LiI (Fm-3m): theory against experiment

Heat capacity at 300 K. Calculations give 51.78 J/(K mol LiI) with PBEsol, 50.24 J/(K mol LiI) with PET-OMAD-S (machine-learned potential) and 51.18 J/(K mol LiI) with LDA. In the lab it is 50 J/(mol K) (heat capacity, 298 K), 51 J/(mol K) (heat capacity, 298.15 K, evaluated compilation) and 51.04 J/(mol K) (heat capacity, 298 K).

Melting point. Calculations give 574.2 K with r2SCAN. Experiment gives 467 °C, or 740 K and 742 K (evaluated literature value).

Formation energy. Calculations give -1.342 eV/atom with PBE0, -1.247 eV/atom with LDA, -1.327 eV/atom with HSE06, -1.392 eV/atom with PBEsol, -1.249 eV/atom with rev-vdW-DF2, -1.35 eV/atom with HSEsol, -1.37 eV/atom with r2SCAN, -1.41 eV/atom with the RPA on formation and cohesion (on r2SCAN's orbitals), -1.29 eV/atom with optB88-vdW, -1.297 eV/atom with LAK, -1.237 eV/atom with rVV10, -1.312 eV/atom with HSE06, corrected for spin-orbit coupling, -1.245 eV/atom with vdW-DF-cx and -1.301 eV/atom with PBE. Measurements give -270.3 kJ/mol, or -1.401 eV/atom (formation enthalpy, cubic, 298 K), -270.41 kJ/mol, or -1.4013 eV/atom (formation enthalpy, 298.15 K) and -64.6 kcal/mol, or -1.4 eV/atom (formation enthalpy, NaCl type, 298 K).

Entropy at 300 K. Calculations give 80.42 J/(K mol LiI) with LDA, 82.82 J/(K mol LiI) with PBEsol and 83.52 J/(K mol LiI) with PET-OMAD-S (machine-learned potential). Experiment gives 85.65 J/(mol K) (standard entropy, 298 K).

Longitudinal speed of sound. Calculations give 2.991 km/s with PBE, 3.145 km/s with PBEsol, 3.19 km/s with SCAN, 2.979 km/s with MACE-MPA-0 (machine-learned potential), 3.293 km/s with PBE+D3(BJ), 3.088 km/s with r2SCAN, 3.2 km/s with r2SCAN+rVV10, 3.152 km/s with PET-MAD-S 1.6 (machine-learned potential), 3.276 km/s with LDA and 3.102 km/s with PET-OMAD-S (machine-learned potential). Measurements give 2.844 km/s (NaCl structure, polycrystal, derived from elastic constants and density, VRH average), 2.85 km/s (298 K) and 2.846 km/s (isotropic speed).

C44. Calculations give 15.6 GPa with r2SCANh, 15.1 GPa with HSE06, 16.89 GPa with LDA, 15.2 GPa with vdW-DF-cx, 15.43 GPa with r2SCAN, 15.5 GPa with optB86b-vdW, 18.4 GPa with revPBE+D3, 15.8 GPa with r2SCAN0, 13.3 GPa with RPBE, 15.07 GPa with PBEsol, 14.2 GPa with AM05, 15.2 GPa with PBE0, 14.31 GPa with PBE and 16.73 GPa with PET-MAD-S 1.6 (machine-learned potential). Measurements give 13.5 GPa (300 K), 14.07 GPa (NaCl type, single crystal, 295 K) and 14.15 GPa (295 K, adiabatic constant).

Grüneisen parameter at 300 K. Calculations give 2.006 with LDA, 2.023 with PBEsol and 1.553 with PET-OMAD-S (machine-learned potential). Experiment gives 2.19 (NaCl structure, from thermal data).

Density. Calculations give 4.11 g/cm³ with HSE06, 4.127 g/cm³ with r2SCAN, 4.19 g/cm³ with r2SCAN+rVV10, 4.075 g/cm³ with PBE, 4.324 g/cm³ with PBEsol and 4.14 g/cm³ with r2SCAN+D4. Measurements give 4.06 g/cm³ (activated scintillator), 4.067 g/cm³ (rock salt, single crystal, 295 K, X-ray) and 4.061 g/cm³ (NaCl structure, 298 K, X-ray density, X-ray diffraction).

C11. Calculations give 35.36 GPa with r2SCAN, 41.8 GPa with vdW-DF3-opt2, 38.4 GPa with optB88-vdW, 49.31 GPa with LDA, 33.27 GPa with PBE, 42.75 GPa with PBEsol, 38.2 GPa with r2SCAN+D4, 39.7 GPa with rev-vdW-DF2, 28 GPa with vdW-DF2, 26.4 GPa with revPBE, 33.4 GPa with HSE06, 41.1 GPa with r2SCAN+D3, 50.3 GPa with HSE06+D3 and 34.4 GPa with PBE0. Measurements give 28.5 GPa (NaCl type, 298 K, adiabatic), 29.2 GPa (an adiabatic constant, at room temperature), 29.07 GPa (NaCl structure, single crystal, 298 K, adiabatic, ultrasonic) and 29.22 GPa (295 K, adiabatic constant).

Shear modulus. Calculations give 13.1 GPa with AM05, 13.92 GPa with r2SCAN, 15.06 GPa with PET-MAD-S 1.6 (machine-learned potential), 12.9 GPa with HSE06, 17.15 GPa with LDA, 19.4 GPa with revPBE+D3, 9.92 GPa with RPBE, 13.1 GPa with PBE0, 14.5 GPa with r2SCAN+D4, 17.06 GPa with PBE+D3(BJ), 12.14 GPa with MACE-MPA-0 (machine-learned potential), 15.06 GPa with PBEsol, 12.41 GPa with PBE and 15.4 GPa with vdW-DF-cx. Measurements give 10.89 GPa (rock salt, single crystal, 295 K, Hill average of single-crystal constants, ultrasonic pulse).